Simulation summary

## amorphous tin indium oxide (Sn0.54In0.46O1.77)
r²SCAN+rVV10 results
remark: a learned potential made the glass; this method failed its lab check; its conductivities tend to be low
kAF (T = 100 K): 0.442 W m⁻¹ K⁻¹
kAF (T = 150 K): 0.585 W m⁻¹ K⁻¹
kAF (T = 200 K): 0.685 W m⁻¹ K⁻¹
kAF (T = 250 K): 0.755 W m⁻¹ K⁻¹
kAF (T = 400 K): 0.863 W m⁻¹ K⁻¹
kAF (T = 500 K): 0.895 W m⁻¹ K⁻¹

## SrCu3Ti4O12 (space group Im-3)
r²SCAN+U results
EFG asymmetry parameter η at the Ti site: 0.00
magnitude of CQ(Ti): 1.47 MHz
highest NQR transition frequency for Ti: 0.315 MHz
Vzz at the O nucleus: -3.70 ×10²¹ V/m²
EFG asymmetry parameter η at the O site: 0.62
magnitude of CQ(O): 2.29 MHz

## orthorhombic C12H8Br2CoN4 (space group Pnnm)
r²SCAN+rVV10 results
energy above hull (E_hull): 291 meV per atom
atomization energy per atom: 5.10 eV per atom
ρ_calc: 2.01 g/cm³

## polar orthorhombic HfO2, Si hopping between interstitial positions, 4+ charge state
HSE06 results
remark: this method missed its lab check
migration barrier along [0 0 1]: 1.96 eV

## Pt2CuGe (space group Fmmm)
r²SCAN results
Vzz at the Cu nucleus: -5.07 ×10²¹ V/m²
EFG asymmetry parameter η at the Cu site: 0.20
magnitude of CQ(Cu): 27.0 MHz
highest NQR transition frequency for Cu: 13.6 MHz
Vzz at the Ge nucleus: -0.75 ×10²¹ V/m²
EFG asymmetry parameter η at the Ge site: 0.83

## triclinic C16H11ClOSe (space group P-1)
r²SCAN+rVV10 results
hole mass 2° off the a-axis: 5.8 m_0

## Sr2Pt4Ge3P (space group P-4m2)
r²SCAN results
n(Pt 5d) per atom summed over filled states: 9.0
band center ε_5d − EF of occupied Pt states: -3.85 eV
n(Ge 4s) per atom summed over filled states: 1.6
band center ε_4s − EF of occupied Ge states: -9.07 eV
n(Ge 4p) per atom summed over filled states: 3.0
band center ε_4p − EF of occupied Ge states: -3.76 eV

## orthorhombic ZrTa2C (zirconium tantalum carbide) (space group Cmmm)
r²SCAN results
lowest Γ-point phonon frequency excluding acoustic modes (imaginary reported as negative): 110.8 cm^-1

## cubic perovskite EuO3Ti
B3LYP results
C33: 333 GPa
C44: 114 GPa
C66: 114 GPa
measured: C44 = 116.3 GPa (cubic perovskite, single crystal, 288 K, resonant ultrasound spectroscopy)

## tetragonal AlCuGeSe4 (space group I-4)
HSE06 results
calculated VBM–CBM gap: 2.06 eV
measured: AlCuGeSe4 (tetragonal): band gap = 2.25 eV

## tetragonal Cr-Pt-Sn compound CrPt6Sn (space group P4/mmm)
r²SCAN results
minimum Cr–Pt interatomic distance: 2.76 Å
nearest-neighbour spacing d(Pt–Pt): 2.76 Å
minimum Pt–Sn interatomic distance: 2.80 Å

## elpasolite CrF6H8N2Na
HSE06 results
calculated VBM–CBM gap: 5.89 eV

## Ba2LaCu5S6 (space group C2/m), at 300 K
r²SCAN results
κL: 1.1 W m⁻¹ K⁻¹
lattice contribution to thermal conductivity in the isotopically pure limit: 1.1 W m⁻¹ K⁻¹
κ_lat (grain size 100 nm): 0.91 W m⁻¹ K⁻¹
phononic thermal diffusivity: 0.61 mm²/s
volumetric heat capacity at constant volume: 1.87 MJ/(m³ K)
heat-capacity-weighted relative anharmonic linewidth (% of phonon frequency): 6.1

## trigonal Ca9Sn3O2 (calcium tin oxide) (space group P-3m1), (0001) facet
r²SCAN results
remark: on (0001), with the saddle 0.40 eV below the gas
r2SCAN E_act for surface dissociation of NH3 (gas-phase initial state): 0.00 eV

## Ca4Ta6O19 (space group I23)
r²SCAN+SOC results
spin splitting ΔEVB: 0.00 meV
spin splitting ΔCB: 0.00 meV

## tetragonal Sr2PdGa3Ge4 (strontium palladium gallium germanide) (space group P-4m2)
r²SCAN results
interband part of Im ε(ω) at a photon energy of 0.5 eV: 82
interband part of Im ε(ω) at a photon energy of 0.75 eV: 50
interband part of Im ε(ω) at a photon energy of 1 eV: 32
interband part of Im ε(ω) at a photon energy of 1.25 eV: 23
interband part of Im ε(ω) at a photon energy of 1.5 eV: 19
interband part of Im ε(ω) at a photon energy of 2 eV: 21